Benchmark for rock-salt PbTe

Bulk modulus. Calculations give 38.52 GPa with MACE-MPA-0 (machine-learned potential), 42.8 GPa with PBE+D3, 38.72 GPa with PBE, 43.64 GPa with MS2, 38.57 GPa with PET-MAD-S 1.6 (machine-learned potential), 36.1 GPa with B3LYP, 42.6 GPa with vdW-DF3-opt2, 49 GPa with LDA, 44.1 GPa with vdW-DF-cx, 41.9 GPa with AM05, 42.6 GPa with PBE0, 36 GPa with BEEF-vdW, 42.06 GPa with r²SCAN and 45.03 GPa with PBEsol. Experiment gives 41 GPa (rock-salt), 39.8 GPa, 40.9 GPa (cubic, 302 K) and 38.9 GPa (NaCl-type, 298 K, X-ray diffraction).

Lattice thermal conductivity at 300 K. Calculations give 1.8 W/(m K) with r²SCAN+rVV10, 2.551 W/(m K) with PBEsol, 2.43 W/(m K) with Boltzmann equation in PBEsol, 1.77 W/(m K) with Boltzmann equation in r²SCAN+rVV10 and 2.57 W/(m K) with Boltzmann equation in PET-OMAD, on a structure that the potential relaxed and DFT didn't, by the Boltzmann equation in a learned potential. In the lab it is 2 W/(m K) (thermal conductivity, 300 K), 2.5 W/(m K) (thermal conductivity, 300 K), 0.024 W/(cm K), or 2.4 W/(m K) (thermal conductivity, 273 K) and 0.0219 W/(cm K), or 2.19 W/(m K) (thermal conductivity, cubic, 300 K).

Heat capacity at 300 K. Calculations give 52.2 J/(K mol PbTe) with PET-OMAD-S (machine-learned potential), 52.38 J/(K mol PbTe) with PBE, 52.4 J/(K mol PbTe) with r²SCAN, quasi-harmonic to first order, at constant pressure, with the electrons' part, if any, 51.4 J/(K mol PbTe) with r²SCAN+rVV10, 50.76 J/(K mol PbTe) with LDA and 51.06 J/(K mol PbTe) with PBEsol. Measurements give 50.7 J/(mol K) (heat capacity) and 50.5 J/(mol K) (heat capacity, 298.15 K, evaluated compilation).

Hole mobility at 300 K. Calculations give 854 cm²/(V s) with AMSET without the carriers' screening of phonons (r²SCAN's bands fitted to HSE06's, with spin-orbit coupling). In the lab it is 840 cm²/(V s) (rock salt, 300 K).

Longitudinal speed of sound. Calculations give 3.215 km/s with LDA, 2.9 km/s with vdW-DF2, 3.129 km/s with PBEsol, 2.816 km/s with PET-OMAD-S (machine-learned potential), 3.07 km/s with rVV10, 3.13 km/s with OFR2, 2.938 km/s with SevenNet-l3i5 (machine-learned potential), 3.003 km/s with PBE, 3.06 km/s with AM05, 2.95 km/s with BEEF-vdW, 3 km/s with LAK, 2.891 km/s with MACE-MPA-0 (machine-learned potential), 3.111 km/s with r²SCAN and 3.07 km/s with r²SCAN+D4. In the lab it is 2900 m/s, or 2.9 km/s (NaCl type), 2910 m/s, or 2.91 km/s (rock-salt, ultrasonic) and 2807 m/s, or 2.807 km/s.

Pressure slope of the gap. Calculations give -48.5 meV/GPa with r²SCAN+rVV10. Measurements give -70 meV/GPa.